DFT results

[PET-OMAD-S (machine-learned potential)] RbCuTe in P4/nmm, -0.5% biaxial strain in the (001) plane: lowest zone-centre optic mode frequency (negative when imaginary) = -26.61 cm^-1
[EAM (force field)] Ru, under an applied pressure of 6 GPa: lowest zone-centre optic mode frequency (negative when imaginary) = 149.1 cm^-1
[PET-OMat-S (machine-learned potential)] Ga2AlSbAs2 in I-4m2: lowest zone-centre optic mode frequency (negative when imaginary) = 59.67 cm^-1, Tr(κ_L)/3 at 300 K = 20.73 W/(m·K), lattice thermal conductivity perpendicular to the c axis at 300 K = 23.25 W/(m·K), average lattice thermal conductivity of the isotopically pure crystal at 300 K = 21.00 W/(m·K)
[PBEsol] NaZnP in F-43m: lowest zone-centre optic mode frequency (negative when imaginary) = 173.8 cm^-1
[EAM (force field)] fluorite-type Al₂Pt in Fm3̄m: lowest zone-centre optic mode frequency (negative when imaginary) = 214.8 cm^-1
[PBE] tetragonal ordered AlSb₀.₂₅As₀.₇₅ in I4̄2m: lowest zone-centre optic mode frequency (negative when imaginary) = 87.80 cm^-1
[PBEsol] rock-salt ScAs, (001) plane strained biaxially by -2.4%: lowest zone-centre optic mode frequency (negative when imaginary) = 237.0 cm^-1, phonon contribution to the basal-plane electrical resistivity at 300 K = 11.66 μΩ·cm, c-axis electron-phonon resistivity at 300 K = 14.17 μΩ·cm, electron-phonon coupling strength λ = 0.118, conduction-electron mean free path at 300 K = 29.23 nm; vs measured: unstrained ScAs (Fm-3m): resistivity = 219 μΩ cm (powder, 300 K, four-lead)
[PBEsol] trigonal Cu₂AgRu in P3m1: lowest zone-centre optic mode frequency (negative when imaginary) = 64.48 cm^-1
[SevenNet-0 (machine-learned potential)] trigonal MoNbCN in P3m1: lowest zone-centre optic mode frequency (negative when imaginary) = 102.6 cm^-1
[MACE-MPA-0 (machine-learned potential)] ErNbO4 in I-4m2: lowest zone-centre optic mode frequency (negative when imaginary) = -136.2 cm^-1
[PBEsol] B1 LaS, (001) plane strained biaxially by -0.8%: lowest zone-centre optic mode frequency (negative when imaginary) = 265.8 cm^-1, phonon contribution to the basal-plane electrical resistivity at 300 K = 13.43 μΩ·cm, c-axis electron-phonon resistivity at 300 K = 14.38 μΩ·cm, electron-phonon coupling strength λ = 0.359, conduction-electron mean free path at 300 K = 8.382 nm; vs measured: unstrained LaS (Fm-3m): resistivity = 25 μΩ cm (295 K); unstrained LaS (NaCl type, Fm-3m): resistivity = 30 μΩ cm
[PBE] Cu3TaSe4 in P-43m: lowest zone-centre optic mode frequency (negative when imaginary) = 71.35 cm^-1
[PET-OMat-S (machine-learned potential)] rhombohedral MoWN in R3m: lowest zone-centre optic mode frequency (negative when imaginary) = 140.9 cm^-1
[PET-OMAD-S (machine-learned potential)] AuCu3-type Pd₃La, (001) plane strained biaxially by -2.4%: lowest zone-centre optic mode frequency (negative when imaginary) = -122.4 cm^-1
[PET-OMAD-S (machine-learned potential)] cubic RuNbSb in F4̄3m, in the NbFeSb lattice: lowest zone-centre optic mode frequency (negative when imaginary) = 234.6 cm^-1
[PBEsol] trigonal Al₂GaP₂Sb in P3m1: lowest zone-centre optic mode frequency (negative when imaginary) = 56.39 cm^-1, Tr(κ_L)/3 at 300 K = 23.77 W/(m·K), lattice thermal conductivity perpendicular to the c axis at 300 K = 29.26 W/(m·K), κ_L,c(300 K) = 12.81 W/(m·K), average lattice thermal conductivity of the isotopically pure crystal at 300 K = 24.01 W/(m·K)